DFT results

[r2SCAN+U] triclinic Mg2FeTeO6 (P1, No. 1): K/G = 2.23, speed of longitudinal sound waves = 7.00 km/s, shear-wave speed cs = 3.71 km/s, Debye velocity = 4.14 km/s, Debye temperature = 557 K, glass limit of κ_lat = 1.6 W m-1 K-1
[r2SCAN meta-GGA] monoclinic Pd2Ag3Au6 (C2/m, No. 12) (remark: metallic, and in good metals electrons carry most of the heat): K/G = 4.72, speed of longitudinal sound waves = 3.46 km/s, shear-wave speed cs = 1.41 km/s, Debye velocity = 1.59 km/s, Debye temperature = 185 K, glass limit of κ_lat = 0.53 W m-1 K-1
[r2SCAN meta-GGA] tetragonal ScFe3Rh4 (P4/mmm, No. 123) (remark: metallic, and in good metals electrons carry most of the heat): K/G = 2.47, speed of longitudinal sound waves = 5.67 km/s, shear-wave speed cs = 2.91 km/s, Debye velocity = 3.26 km/s, Debye temperature = 401 K, glass limit of κ_lat = 1.1 W m-1 K-1
[r2SCAN meta-GGA] tetragonal TiFeRh4Zn2 (P4/mmm, No. 123) (remark: metallic, and in good metals electrons carry most of the heat): K/G = 2.22, speed of longitudinal sound waves = 5.83 km/s, shear-wave speed cs = 3.09 km/s, Debye velocity = 3.46 km/s, Debye temperature = 432 K, glass limit of κ_lat = 1.2 W m-1 K-1
[r2SCAN meta-GGA] monoclinic Mg8PdAu2 (C2/m, No. 12) (remark: metallic, and in good metals electrons carry most of the heat): K/G = 2.25, speed of longitudinal sound waves = 4.24 km/s, shear-wave speed cs = 2.24 km/s, Debye velocity = 2.51 km/s, Debye temperature = 278 K, glass limit of κ_lat = 0.68 W m-1 K-1
[r2SCAN meta-GGA] TiIr4Zn2In (P4/mmm) (remark: metallic, and in good metals electrons carry most of the heat): K/G = 2.34, speed of longitudinal sound waves = 4.88 km/s, shear-wave speed cs = 2.55 km/s, Debye velocity = 2.85 km/s, Debye temperature = 347 K, glass limit of κ_lat = 0.93 W m-1 K-1
[r2SCAN+U] monoclinic CeZrF7 (P21, No. 4): K/G = 1.90, speed of longitudinal sound waves = 4.46 km/s, shear-wave speed cs = 2.48 km/s, Debye velocity = 2.76 km/s, Debye temperature = 319 K, glass limit of κ_lat = 0.79 W m-1 K-1
[r2SCAN+U] RbFe3(SeO4)2(OH)6 (R-3m): K/G = 1.36, speed of longitudinal sound waves = 5.14 km/s, shear-wave speed cs = 3.13 km/s, Debye velocity = 3.46 km/s, Debye temperature = 462 K, glass limit of κ_lat = 1.3 W m-1 K-1
[r2SCAN+rVV10] monoclinic KCr5Te8 (C2/m, No. 12) (remark: metallic, and in good metals electrons carry most of the heat): K/G = 1.88, speed of longitudinal sound waves = 3.38 km/s, shear-wave speed cs = 1.89 km/s, Debye velocity = 2.10 km/s, Debye temperature = 209 K, glass limit of κ_lat = 0.44 W m-1 K-1
[r2SCAN+U] SrMn2(PO4)2 (P-1): K/G = 2.84, speed of longitudinal sound waves = 5.75 km/s, shear-wave speed cs = 2.82 km/s, Debye velocity = 3.16 km/s, Debye temperature = 398 K, glass limit of κ_lat = 1.1 W m-1 K-1
[r2SCAN+rVV10] C16H12CuN8 (C2/c): K/G = 3.64, speed of longitudinal sound waves = 3.74 km/s, shear-wave speed cs = 1.68 km/s, Debye velocity = 1.89 km/s, Debye temperature = 255 K, glass limit of κ_lat = 0.81 W m-1 K-1
[r2SCAN+U] tetragonal MnGeO4 (I41md, No. 109): K/G = 1.77, speed of longitudinal sound waves = 8.77 km/s, shear-wave speed cs = 4.98 km/s, Debye velocity = 5.53 km/s, Debye temperature = 783 K, glass limit of κ_lat = 2.4 W m-1 K-1
[r2SCAN+rVV10] La4MnSe7 (Cm): K/G = 2.49, speed of longitudinal sound waves = 3.90 km/s, shear-wave speed cs = 2.00 km/s, Debye velocity = 2.24 km/s, Debye temperature = 219 K, glass limit of κ_lat = 0.48 W m-1 K-1
[r2SCAN meta-GGA] triclinic Ra2B2O5 (P-1, No. 2): K/G = 2.98, speed of longitudinal sound waves = 3.43 km/s, shear-wave speed cs = 1.65 km/s, Debye velocity = 1.86 km/s, Debye temperature = 217 K, glass limit of κ_lat = 0.57 W m-1 K-1
[r2SCAN meta-GGA] SrGaGe (P3m1) (remark: metallic, and in good metals electrons carry most of the heat): K/G = 1.28, speed of longitudinal sound waves = 4.47 km/s, shear-wave speed cs = 2.77 km/s, Debye velocity = 3.05 km/s, Debye temperature = 311 K, glass limit of κ_lat = 0.65 W m-1 K-1 [experimental value: SrGaGe (alloy, P6/mmm): Debye temperature 250 K (calorimetric, T^3 term of normal-state low-temperature heat capacity)]
[r2SCAN+rVV10] monoclinic LiInI4 (lithium tetraiodoindate) (P21/c, No. 14): K/G = 1.66, speed of longitudinal sound waves = 2.15 km/s, shear-wave speed cs = 1.24 km/s, Debye velocity = 1.38 km/s, Debye temperature = 122 K, glass limit of κ_lat = 0.23 W m-1 K-1
[r2SCAN meta-GGA] tetragonal CrNi2Pd (P4/mmm, No. 123) (remark: metallic, and in good metals electrons carry most of the heat): K/G = 2.00, speed of longitudinal sound waves = 5.62 km/s, shear-wave speed cs = 3.08 km/s, Debye velocity = 3.43 km/s, Debye temperature = 441 K, glass limit of κ_lat = 1.2 W m-1 K-1
[r2SCAN+rVV10] tetragonal YSbSe (I4/mmm, No. 139) (remark: metallic, and in good metals electrons carry most of the heat): K/G = 1.68, speed of longitudinal sound waves = 4.62 km/s, shear-wave speed cs = 2.66 km/s, Debye velocity = 2.96 km/s, Debye temperature = 300 K, glass limit of κ_lat = 0.64 W m-1 K-1
[r2SCAN meta-GGA] Mg2ZnWN4 (I-42m): K/G = 2.14, speed of longitudinal sound waves = 6.28 km/s, shear-wave speed cs = 3.37 km/s, Debye velocity = 3.77 km/s, Debye temperature = 481 K, glass limit of κ_lat = 1.3 W m-1 K-1
[r2SCAN+U] monoclinic BaMn2Fe4O11 (Cc, No. 9): K/G = 2.00, speed of longitudinal sound waves = 7.14 km/s, shear-wave speed cs = 3.91 km/s, Debye velocity = 4.36 km/s, Debye temperature = 586 K, glass limit of κ_lat = 1.7 W m-1 K-1
[r2SCAN meta-GGA] tetragonal GaMoO4F (P4/nmm, No. 129): K/G = 2.14, speed of longitudinal sound waves = 6.23 km/s, shear-wave speed cs = 3.34 km/s, Debye velocity = 3.73 km/s, Debye temperature = 472 K, glass limit of κ_lat = 1.3 W m-1 K-1
[r2SCAN meta-GGA] Hf3TiSb2P2 (P3m1) (remark: metallic, and in good metals electrons carry most of the heat): K/G = 1.68, speed of longitudinal sound waves = 4.93 km/s, shear-wave speed cs = 2.84 km/s, Debye velocity = 3.16 km/s, Debye temperature = 347 K, glass limit of κ_lat = 0.80 W m-1 K-1
[r2SCAN meta-GGA] cubic Gd3MgO (Pm-3m, No. 221) (remark: metallic, and in good metals electrons carry most of the heat): K/G = 1.68, speed of longitudinal sound waves = 4.06 km/s, shear-wave speed cs = 2.34 km/s, Debye velocity = 2.60 km/s, Debye temperature = 270 K, glass limit of κ_lat = 0.59 W m-1 K-1
[r2SCAN meta-GGA] tetragonal CaPtAl6 (P4/mmm, No. 123) (remark: metallic, and in good metals electrons carry most of the heat): K/G = 2.01, speed of longitudinal sound waves = 5.78 km/s, shear-wave speed cs = 3.16 km/s, Debye velocity = 3.52 km/s, Debye temperature = 390 K, glass limit of κ_lat = 0.93 W m-1 K-1